{"compound": "Na3Ba3AsSb2", "space_group": "P-62m", "method": "DFT (LDA)", "E_f [eV/atom]": -1.0}
{"compound": "Ba2CuWO6", "space_group": "I4/mmm", "system": "at 600 K", "method": "DFT-r2SCAN", "median heat-carrier MFP [nm]": 7.4, "median heat-carrier speed [km/s]": 2.6, "median heat-carrier lifetime [ps]": 2.9}
{"compound": "intermetallic Mg3IrCu", "space_group": "Cmcm", "method": "DFT-r2SCAN", "elastic shear modulus [GPa]": 33.9, "E [GPa]": 88.6, "Poisson's ratio": 0.31, "ρ_calc [g/cc]": 6.73, "bulk modulus [GPa]": 71.4, "universal anisotropic index": 6.2}
{"compound": "IPrTe", "space_group": "Pmmn", "system": "H(i)", "method": "the study of a defect (r²SCAN+rVV10, against HSE06's band edges)", "defect formation enthalpy at mid-gap EF under the growth conditions most favourable to the defect [eV]": 1.68}
{"compound": "YB2(10-11)/trigonal La2O3(0001)", "method": "r²SCAN+rVV10 with HSE06 band edges", "remark": "this method failed a lab check: a barrier's change between two metals on one substrate", "Schottky barrier height for electrons [eV]": 1.17, "Schottky barrier height for holes [eV]": 4.11}
{"compound": "strontium actinium protactinium nitride (Sr2Ac3PaN6)", "space_group": "C2/m", "method": "DFT-r2SCAN", "Pa–N nearest-neighbor distance [Å]": 2.34, "Ac–N nearest-neighbor distance [Å]": 2.57, "Sr–N nearest-neighbor distance [Å]": 2.76}
{"compound": "alpha-quartz SiO2", "space_group": "P3221", "system": "Mg on Si's site next to interstitial Cu", "method": "DFT-HSE06", "remark": "Mg_Si–Cu_i can rearrange into a lower defect", "total magnetic moment in charge state -1 [Bohr magnetons]": 0}
{"compound": "MnB4", "space_group": "Immm", "lab value": "MnB4 (monoclinic, P21/c): Debye temperature 1095 K (calorimetric, thermal-relaxation calorimetry)", "method": "DFT-r2SCAN", "remark": "metallic, and in good metals electrons carry most of the heat", "K/μ": 1.11, "longitudinal speed of sound [km/s]": 11.8, "vt [km/s]": 7.58, "average acoustic velocity [km/s]": 8.33, "Debye temperature TD [K]": 1280, "amorphous limit of the lattice thermal conductivity [W/m·K]": 4.0}
{"compound": "Ba2TiS4", "space_group": "Pnma", "method": "G₀W₀@r²SCAN, before the exciton", "theoretical G0W0 band gap without excitonic effects [eV]": 3.59}
{"compound": "ordered Hf2In0.5Ga0.5P", "space_group": "P-6m2", "method": "DFT-r2SCAN", "wavelength of the dip in R(λ) [nm]": 610, "reflectance at the dip [%]": 49}
{"compound": "B2CdO4", "space_group": "Cccm", "system": "under uniaxial strain of -1.6% in the [100] direction", "method": "DFT-PBEsol", "ε(0)": 11}
{"compound": "B73N27 glass (2.450 g/cc)", "method": "r²SCAN+rVV10", "remark": "a learned potential made the glass", "glass-limit thermal conductivity at room temperature from Cahill's formula [W/m·K]": 1.9, "high-T Cahill-Watson-Pohl minimum thermal conductivity [W/m·K]": 3.9, "speed of sound (longitudinal) [km/s]": 12.4, "transverse sound speed cT [km/s]": 7.55}